Simulation summary

## Ag2PdF5 (C2/c)
r²SCAN results
average on-site IFC (Ag): 53 N/m
average on-site IFC (Pd): 499 N/m
average on-site IFC (F): 99 N/m

## Y₄FeGa₆Ge₆ (Im3̄m)
r²SCAN results
maximum spin moment within an atomic sphere: 2.38 μ_B

## β-Ag₂Te (P2₁/c)
r²SCAN results
Im ε_inter at ħω = 3 eV: 16
Im ε_inter at ħω = 5 eV: 8.2

## HfTi2Pd9 (P4/mmm)
r²SCAN results
total magnetic moment per atom: 0.02 μB per atom

## Ba₄BiAsO (Cmcm)
r²SCAN shifted to the HSE06 gap + SOC results
calculated offset of the absorption onset above the band gap: 0.15 eV
photon energy hν at the 10 per micron onset of direct absorption: 1.86 eV
direct optical absorption coefficient α at λ = 589 nm: 18 per μm
ideal solar cell efficiency η (thickness L = 0.5 μm, direct absorption): 22.9 %

## LaMnNP (P4/nmm), +1.5% biaxial strain in the (001) plane
PBEsol results
strain perpendicular to the (001) plane: -1.346 %

## AgGaAl₄S₈ (P4̄2m), at 600 K
r²SCAN results
κ_lat: 1.7 W m⁻¹ K⁻¹
phonon thermal conductivity of the isotopically pure crystal: 1.7 W m⁻¹ K⁻¹
polycrystalline lattice thermal conductivity (100 nm grain size): 1.5 W m⁻¹ K⁻¹
lattice thermal diffusivity: 0.92 mm²/s
constant-volume volumetric heat capacity ρc_v: 1.83 MJ/(m³ K)
heat-capacity-weighted mean anharmonic linewidth relative to frequency (%): 3.9

## RbGdSe2 (R-3m), at 600 K
r²SCAN+rVV10 results
size of cubic forces relative to harmonic forces in per cent for classical thermal motion: 30
Γ_4ph as a percentage of Γ_total for heat-carrying phonons: 16
coherence contribution to lattice thermal conductivity in percent: 6

## Na₂Ir(OH)₆ (P1̄)
r²SCAN+rVV10 results
E_f: -1.22 eV per atom

## PbCo2F8 (I-42m)
r²SCAN+U shifted to the HSE06 gap results
n_o(589 nm): 1.81
n_c(589 nm): 1.85

## Ni₂In₃Sb (Fmm2)
r²SCAN+rVV10 results
mean atomic volume: 18.2 Å³ per atom

## FeCo₃Au₃ (Cm), +3% uniaxial strain along [100], other dimensions held
PBEsol results
DOS within ~0.2 eV of E_F: 0.860 states/eV per atom
electron spin polarization in an energy window around E_F: -61.67 %
maximum local spin moment: 2.784 μ_B
E(ε) − E(0): 8.183 meV per atom
uniaxial stress σ (positive in tension): 6.161 GPa

## IrCuIn4 (P4/mmm)
r²SCAN results
Re(ε) at 633 nm: -9.0
ε″(633 nm): 12

## PaH₃F₉ (Cc)
r²SCAN+rVV10 results
E above hull: 88 meV per atom
cohesive energy (E_coh): 4.24 eV per atom
density ρ: 3.83 g cm⁻³
formation energy per atom including spin-orbit coupling: -2.569 eV per atom

## švenekite (CaH₄As₂O₈)
HSE06 results
calculated E_g^dir: 6.17 eV

## C10H10AuClN2S2 (C2/c)
r²SCAN+rVV10 results
E_f: -0.09 eV per atom

## C₂H₅IN₆PbS (P2₁/c)
r²SCAN+rVV10 results
m_dh*: 3.2 m0
VB effective density of states at room temperature: 1.4e+20 cm⁻³
energy separation ΔE to the next valence band: 0.01 eV

## Pm3̄m ThRh₃ (110)/R3̄m LaSb₅O₁₂ (101̄4) junction
r²SCAN+rVV10 results
minimum interfacial distance: 2.03 Å

## Fe₆Al₂B (P6̄2m)
PBEsol+DMFT results
maximum long-time d-shell magnetic moment in the paramagnetic phase: 1.554 μ_B
max. d-shell μ_inst: 2.172 μ_B

## Ba₃SiO (Imma)
r²SCAN + SOC results
remark: The undoped crystal's own electrons and holes change the coefficient by 10 μV/K or more up to 10¹⁸ per cm³ at 300 K, up to 10¹⁹ at 600 K and up to 10²⁰ at 900 K, and the second set's often at heavier doping and lower temperature too. Those values hang on the gap, and on giving electrons and holes the same relaxation time. r2SCAN usually makes a gap too narrow. HSE06 gives these bands a gap of 0.34 eV
S (undoped, 300 K): 32 uV/K
S (undoped, 600 K): 6 uV/K
S (undoped, 900 K): -3 uV/K

## I4̄2d CuGaS₂ (110)/Fd3̄m MgSc₂S₄ (110) junction
r²SCAN+rVV10 results
minimum interfacial distance: 2.24 Å

## La₃Al₂Sn₄ (C2/m)
r²SCAN results
spectral reflectance R(λ) at 450 nm: 50 %
spectral reflectance R(λ) at 550 nm: 51 %
spectral reflectance R(λ) at 633 nm: 54 %
spectral reflectance R(λ) at 650 nm: 54 %

## Zr₂Co (I4/mcm)
mBEEF results
mean atomic volume: 18.1 Å³ per atom
lab value: volume 18.62 Å³/atom (diffraction)

## HfO₂ (Pca2₁), La at the Hf position
PBE0 results
(0/-1) acceptor level above the valence band: 1.13 eV